Simulation summary

* Ru11Rh3 [P3m1], Cu substituting for Rh (site 2 of 3), 16.7% Cu: r2SCAN meta-GGA a-axis lattice constant 2.703 angstrom, lattice parameter c 29.87 angstrom, average distance from the dopant site to its 12 nearest neighbors 2.667 angstrom, change in average atomic volume -0.381 %
* monoclinic Rh6SnPb [C2/m], Cmmm-ordered: r2SCAN meta-GGA a-axis lattice constant 5.691 angstrom, unit-cell parameter b 7.615 angstrom, lattice parameter c 5.703 angstrom, ρ_calc 12.68 g/cm3, average nearest-neighbor distance ⟨dNN⟩ 2.763 angstrom
* cubic triiron tetraoxide: r²SCAN+rVV10 a-axis lattice constant 8.332 angstrom; vs experiment: a = 8.396 Å (spinel, powder, crystallite size 95 nm, X-ray diffraction)
* CdHg3Te4 [R3m], In substituting for Hg (site 2 of 3), 1 in 12: r2SCAN meta-GGA a-axis lattice constant 4.686 angstrom, lattice parameter c 45.21 angstrom, average distance from the dopant site to its 4 nearest neighbors 2.858 angstrom, change in average atomic volume 1.024 %
* triclinic ordered Ag2ZnSn0.5Si0.5O4 [P1], ε_biax = -1.6% in the (100) plane: HSE06 hybrid DFT a-axis lattice constant 5.675 angstrom, unit-cell parameter b 5.589 angstrom, lattice parameter c 7.064 angstrom, ρ_calc 6.205 g/cm3, average nearest-neighbor distance ⟨dNN⟩ 1.950 angstrom, minimum distance from Sn to its nearest neighbors 1.943 angstrom
* monoclinic Pb7SnS6Se2 [C2/m], ε_biax = -1% in the (100) plane: HSE06 hybrid DFT a-axis lattice constant 14.20 angstrom, unit-cell parameter b 4.197 angstrom, lattice parameter c 14.55 angstrom, ρ_calc 7.459 g/cm3, average nearest-neighbor distance ⟨dNN⟩ 2.957 angstrom, minimum distance from Se to its nearest neighbors 3.031 angstrom
* cubic Rb2CaMgF6 [Fm-3m]: r2SCAN meta-GGA a-axis lattice constant 8.481 angstrom, ρ_calc 3.804 g/cm3, average nearest-neighbor distance ⟨dNN⟩ 2.225 angstrom
* Hg2Ge2PAs3 [C2], -0.5% biaxial strain in the (001) plane: r2SCAN meta-GGA a-axis lattice constant 8.332 angstrom, unit-cell parameter b 11.20 angstrom, lattice parameter c 8.403 angstrom, ρ_calc 6.796 g/cm3, average nearest-neighbor distance ⟨dNN⟩ 2.447 angstrom, minimum distance from As to its nearest neighbors 2.429 angstrom
* tetragonal AgBiOSe [P4/nmm]: HSE06 hybrid DFT a-axis lattice constant 3.994 angstrom, lattice parameter c 9.512 angstrom, ρ_calc 9.014 g/cm3, average nearest-neighbor distance ⟨dNN⟩ 2.555 angstrom, closest atom–atom distance 2.338 angstrom
* orthorhombic Ti3SiO [Cmcm]: r2SCAN meta-GGA a-axis lattice constant 3.147 angstrom, unit-cell parameter b 10.36 angstrom, lattice parameter c 7.948 angstrom, ρ_calc 4.811 g/cm3, average nearest-neighbor distance ⟨dNN⟩ 2.194 angstrom, closest atom–atom distance 2.054 angstrom
* NaOsO3 [Pnma]: r2SCAN meta-GGA a-axis lattice constant 5.371 angstrom, unit-cell parameter b 7.535 angstrom, lattice parameter c 5.309 angstrom, ρ_calc 8.075 g/cm3, average nearest-neighbor distance ⟨dNN⟩ 2.002 angstrom, closest atom–atom distance 1.931 angstrom; vs experiment: a = 5.338, b = 5.383, c = 7.582 Å (orthorhombic perovskite, single crystal, Pbnm setting, single-crystal XRD, on the paper's own axes)
* orthorhombic MoRu3Ni2 [Amm2], -2% uniaxial strain parallel to [100]: r2SCAN meta-GGA a-axis lattice constant 4.158 angstrom, unit-cell parameter b 2.697 angstrom, lattice parameter c 13.74 angstrom, ρ_calc 11.14 g/cm3, average nearest-neighbor distance ⟨dNN⟩ 2.577 angstrom, minimum distance from Mo to its nearest neighbors 2.562 angstrom